Experimentally, NiSO4 (Cmcm) has a formation enthalpy of -873 kJ/mol, or -1.508 eV/atom (powder, 298.15 K, calorimetry).
Task: estimate the r²SCAN result for NiSO₄ (space group Cmcm).
Answer: formation energy per atom -1.41 eV per atom

Q: What does v2-sregTM give for Sr₂AlO₄ (space group I4/mmm)?
A: The calculated electronic band gap is 0.00 eV.

Q: What does r²SCAN give for Ag2AlBS4 (space group I-4)?
A: The lowest zone-center optical phonon frequency (negative if imaginary) is 37.35 cm^-1, the lattice thermal conductivity at 300 K, averaged over x, y and z is 1.382 W m⁻¹ K⁻¹, the κ_L perpendicular to c at 300 K is 1.417 W m⁻¹ K⁻¹, the c-axis lattice thermal conductivity at 300 K is 1.312 W m⁻¹ K⁻¹ and the average lattice thermal conductivity of the isotopically pure crystal at 300 K is 1.395 W m⁻¹ K⁻¹.

Task: estimate the HSE06 with independent particles, at long wavelengths result for Hf₂ZrSe₆ (space group P3̄m1) (wavelength: 1550).
Answer: HSE06 independent-particle refractive index in the long-wavelength limit 2.98 and long-wavelength birefringence in the independent-particle approximation with HSE06 bands 0.470

Q: What does r²SCAN give for Ca₆MnN₅ (space group P6₃/mcm)?
A: The square root of the c-axis mean-square displacement (MSD) of Ca at 298 K is 0.087 angstrom, the r.m.s. amplitude of thermal vibration of Ca transverse to the c-axis at T = 298 K is 0.088 angstrom, the square root of the c-axis mean-square displacement (MSD) of Mn at 298 K is 0.076 angstrom, the r.m.s. amplitude of thermal vibration of Mn transverse to the c-axis at T = 298 K is 0.065 angstrom, the square root of the c-axis mean-square displacement (MSD) of N at 298 K is 0.106 angstrom and the r.m.s. amplitude of thermal vibration of N transverse to the c-axis at T = 298 K is 0.087 angstrom.

Task: estimate the r²SCAN result for CuPF6 (space group Fm-3m).
Answer: ΔE_hull 106 meV/atom, cohesive energy per atom 3.90 eV per atom and crystallographic density D_x 3.08 g/cm³

Experiment gives CdSnF6 (R-3) at ambient pressure a volume of 15.06 Å³/atom (diffraction).
Task: estimate the PET-OMAD-S (machine-learned potential) result for CdSnF₆ (space group Fm3̄m) (at 16 GPa).
Answer: volume per atom 15.8 Å3/atom

Q: What does r²SCAN give for LaRh₆Sn₃Si (space group P6̄m2)?
A: The minimum Rh–Si interatomic distance is 2.42 angstrom, the minimum Rh–Sn interatomic distance is 2.64 angstrom and the minimum La–Sn interatomic distance is 3.23 angstrom.

Task: estimate the r²SCAN result for CaPt2Au10 (space group Fmmm).
Answer: intraband plasma frequency 4.69 eV, √⟨v_F²⟩ 7.68 ×10⁵ m/s, interconnect figure of merit ρλ 18.2 ×10⁻¹⁶ Ω m², plasma frequency along the direction where it is lowest 4.00 eV, ω_p,max 5.08 eV and ρλ along the most favorable axis 16.1 ×10⁻¹⁶ Ω m²

Q: What does r²SCAN+rVV10 with HSE06 band edges give for LaGaO₃(110) on a MoSe₂(0001) substrate?
A: The hole barrier from LaGaO₃ into MoSe₂ is -1.83 eV and the electron barrier from MoSe₂ into LaGaO₃ is 2.27 eV.

Q: What does HSE give for the (010) facet of NbVO₅ (space group P2₁/m) (3.7 Å film)?
A: The surface IP is 8.10 eV.

Q: What does r²SCAN give for Ca₅GeP₂ (space group C2)?
A: The calculated electronic band gap is 0.38 eV.

Q: What does r²SCAN+U give for FeCrO₃ (space group R3̄)?
A: The square root of the c-axis mean-square displacement (MSD) of Fe at 298 K is 0.064 angstrom, the r.m.s. amplitude of thermal vibration of Fe transverse to the c-axis at T = 298 K is 0.061 angstrom, the square root of the c-axis mean-square displacement (MSD) of Cr at 298 K is 0.056 angstrom, the r.m.s. amplitude of thermal vibration of Cr transverse to the c-axis at T = 298 K is 0.053 angstrom, the square root of the c-axis mean-square displacement (MSD) of O at 298 K is 0.070 angstrom and the r.m.s. amplitude of thermal vibration of O transverse to the c-axis at T = 298 K is 0.065 angstrom.

Q: What does r²SCAN give for inverse spinel FeGa₂O₄ (space group Imma)?
A: The magnetic moment per atom is 0.00 μB/atom.

Task: estimate the r²SCAN result for the (101) facet of SrPd₂Ge₂ (space group I4/mmm) (terminated by half a plane of Sr, with Pd beneath).
Answer: tensile surface stress τ averaged over in-plane directions 0.9 N/m

Task: estimate the r²SCAN+rVV10 result for C10H7N3O5Zn (space group Cc).
Answer: mean net atomic charge of Zn from Bader analysis 1.41 e, mean net atomic charge of C from Bader analysis 0.59 e, mean net atomic charge of O from Bader analysis -1.26 e, mean net atomic charge of N from Bader analysis -1.01 e and mean net atomic charge of H from Bader analysis 0.29 e